Calculated properties

orthorhombic La$_{11}$Pt$_{4}$In$_{9}$ in Cmmm by r2SCAN -> convex hull distance ΔE$_{hull}$ 0.0 meV per atom, cohesive energy of the solid 4.55 eV/atom, D(E$_{F}$) 0.61 per eV per atom, bare Sommerfeld coefficient 34.6 mJ/(mol K²), mass per unit volume 8.20 g/cm^3, formation enthalpy with spin-orbit coupling -0.895 eV/atom
triclinic Nb$_{4}$Rh$_{5}$Ir in P$\bar{1}$ by r2SCAN -> convex hull distance ΔE$_{hull}$ 46 meV per atom, cohesive energy of the solid 6.52 eV/atom, D(E$_{F}$) 0.70 per eV per atom, bare Sommerfeld coefficient 16.5 mJ/(mol K²), mass per unit volume 11.7 g/cm^3, formation enthalpy with spin-orbit coupling -0.510 eV/atom
monoclinic La$_{3}$Au$_{2}$Ge$_{4}$ in C2/m by r2SCAN -> convex hull distance ΔE$_{hull}$ 0.0 meV per atom, cohesive energy of the solid 4.72 eV/atom, D(E$_{F}$) 0.49 per eV per atom, bare Sommerfeld coefficient 10.44 mJ/(mol K²), mass per unit volume 8.48 g/cm^3, formation enthalpy with spin-orbit coupling -0.944 eV/atom
rhombohedral Ag$_{3}$Bi$_{3}$MnSe$_{8}$ in R$\bar{3}$m by r2SCAN+rVV10 -> convex hull distance ΔE$_{hull}$ 45 meV per atom, cohesive energy of the solid 3.17 eV/atom, D(E$_{F}$) 0.35 per eV per atom, bare Sommerfeld coefficient 12.3 mJ/(mol K²), mass per unit volume 7.29 g/cm^3, formation enthalpy with spin-orbit coupling -0.309 eV/atom
trigonal CaMgPt$_{2}$Ge$_{2}$ in P$\bar{3}$m1 by r2SCAN -> convex hull distance ΔE$_{hull}$ 0.0 meV per atom, cohesive energy of the solid 4.65 eV/atom, D(E$_{F}$) 0.37 per eV per atom, bare Sommerfeld coefficient 5.16 mJ/(mol K²), mass per unit volume 8.82 g/cm^3, formation enthalpy with spin-orbit coupling -0.811 eV/atom
monoclinic SrCuNpSe$_{4}$ in P2$_{1}$/m by r2SCAN -> convex hull distance ΔE$_{hull}$ 21 meV per atom, cohesive energy of the solid 4.32 eV/atom, D(E$_{F}$) 0.40 per eV per atom, bare Sommerfeld coefficient 6.65 mJ/(mol K²), mass per unit volume 6.77 g/cm^3, formation enthalpy with spin-orbit coupling -1.421 eV/atom
monoclinic Hg$_{2}$(HF$_{2}$)F$_{4}$ in C2/m by r2SCAN -> convex hull distance ΔE$_{hull}$ 61 meV per atom, cohesive energy of the solid 2.36 eV/atom, D(E$_{F}$) 0.26 per eV per atom, bare Sommerfeld coefficient 5.58 mJ/(mol K²), mass per unit volume 5.82 g/cm^3, formation enthalpy with spin-orbit coupling -1.410 eV/atom
orthorhombic SrSn$_{4}$ in Imma by r2SCAN -> convex hull distance ΔE$_{hull}$ 90 meV per atom, cohesive energy of the solid 3.24 eV/atom, D(E$_{F}$) 0.44 per eV per atom, bare Sommerfeld coefficient 5.20 mJ/(mol K²), mass per unit volume 6.44 g/cm^3, formation enthalpy with spin-orbit coupling -0.271 eV/atom; vs observed: SrSn4 (Cmcm): Sommerfeld coefficient = 9.7 mJ/(mol K²) (roughly, from the low-temperature heat capacity, on a single crystal)
cubic Zr$_{3}$AgO in Pm$\bar{3}$m by r2SCAN -> convex hull distance ΔE$_{hull}$ 128 meV per atom, cohesive energy of the solid 5.67 eV/atom, D(E$_{F}$) 0.76 per eV per atom, bare Sommerfeld coefficient 8.95 mJ/(mol K²), mass per unit volume 7.50 g/cm^3
monoclinic Y$_{8}$GaAl$_{2}$ in C2/m by r2SCAN -> convex hull distance ΔE$_{hull}$ 64 meV per atom, cohesive energy of the solid 4.18 eV/atom, D(E$_{F}$) 0.82 per eV per atom, bare Sommerfeld coefficient 21.3 mJ/(mol K²), mass per unit volume 4.48 g/cm^3
La10Bi3Sb3 in P-62m by r2SCAN+rVV10 -> convex hull distance ΔE$_{hull}$ 16 meV per atom, cohesive energy of the solid 4.74 eV/atom, D(E$_{F}$) 0.66 per eV per atom, bare Sommerfeld coefficient 24.8 mJ/(mol K²), mass per unit volume 7.41 g/cm^3, formation enthalpy with spin-orbit coupling -1.090 eV/atom
tetragonal Ca$_{4}$ScAg$_{5}$ in P4/mmm by r2SCAN -> convex hull distance ΔE$_{hull}$ 33 meV per atom, cohesive energy of the solid 2.94 eV/atom, D(E$_{F}$) 0.79 per eV per atom, bare Sommerfeld coefficient 18.7 mJ/(mol K²), mass per unit volume 5.18 g/cm^3
hexagonal LaPd$_{6}$Al$_{4}$ in P$\bar{6}$m2 by r2SCAN -> convex hull distance ΔE$_{hull}$ 28 meV per atom, cohesive energy of the solid 4.79 eV/atom, D(E$_{F}$) 0.49 per eV per atom, bare Sommerfeld coefficient 12.6 mJ/(mol K²), mass per unit volume 8.07 g/cm^3
monoclinic LaCu$_{3}$Si$_{2}$ in C2/m by r2SCAN -> convex hull distance ΔE$_{hull}$ 53 meV per atom, cohesive energy of the solid 4.62 eV/atom, D(E$_{F}$) 0.31 per eV per atom, bare Sommerfeld coefficient 4.44 mJ/(mol K²), mass per unit volume 6.53 g/cm^3
orthorhombic SrY$_{5}$Zn$_{6}$ in Cmmm by r2SCAN -> convex hull distance ΔE$_{hull}$ 44 meV per atom, cohesive energy of the solid 2.93 eV/atom, D(E$_{F}$) 0.73 per eV per atom, bare Sommerfeld coefficient 20.5 mJ/(mol K²), mass per unit volume 5.44 g/cm^3
trigonal BaMgHgBi$_{2}$ in P3m1 by r2SCAN+rVV10 -> convex hull distance ΔE$_{hull}$ 63 meV per atom, cohesive energy of the solid 2.57 eV/atom, D(E$_{F}$) 0.05 per eV per atom, bare Sommerfeld coefficient 0.55 mJ/(mol K²), mass per unit volume 7.65 g/cm^3, formation enthalpy with spin-orbit coupling -0.595 eV/atom